[r2SCAN] lithium yttrium nickel silicide Li3Y3NiSi2 (P-62m): volume = 19.9 Å³/atom
[r2SCAN+U] CuMg3Ni2O6 (C2/m): volume = 9.3 Å³/atom
[r2SCAN] chromium(II) oxide (CrO) (I4/mmm): volume = 10.2 Å³/atom
[PBE] gadolinium copper sulfide GdCu3S3 (R-3): volume = 18.0 Å³/atom
[PBE] ZB gallium arsenide, biaxially strained by +1.2% in the (001) plane: volume = 24.3 Å³/atom [expt.: unstrained GaAs (F-43m): volume = 22.59 Å³/atom (diffraction)]
[r2SCAN+rVV10] CaPdTe (F-43m): volume = 24.1 Å³/atom
[r2SCAN] ytterbium cobalt phosphide YbCo4P12 (Im-3): volume = 13.7 Å³/atom
[PET-OMat-S (machine-learned potential)] alpha-Sn (Fd-3m), +2% uniaxial strain along [111]: volume = 37.3 Å³/atom [expt.: unstrained Sn (Fd-3m): volume = 34.19 Å³/atom (diffraction)]
[r2SCAN+rVV10] cubic spinel zinc indium sulfide: volume = 21.3 Å³/atom [expt.: volume = 21.21 Å³/atom (diffraction)]
[r2SCAN+rVV10] chalcopyrite copper aluminum disulfide (I-42d): volume = 18.1 Å³/atom [expt.: volume = 18.38 Å³/atom (diffraction)]
[r2SCAN] LiPd2Sn intermetallic (Fm-3m): volume = 15.6 Å³/atom [expt.: volume = 15.36 Å³/atom (diffraction)]
[r2SCAN] LiAg2PS4 (I-42m): volume = 21.3 Å³/atom
[HSE06] Rb2CdSe2O6 (R-3m): volume = 17.5 Å³/atom [expt.: volume = 17.07 Å³/atom (298 K, diffraction)]
[PBEsol] Au2Rb2ICl5 (P1): volume = 30.3 Å³/atom
[PBEsol] Nb2CN (P4/mmm): volume = 10.7 Å³/atom
[r2SCAN+U] cesium iron oxide Cs3FeO4 (P2_12_12_1): volume = 22.4 Å³/atom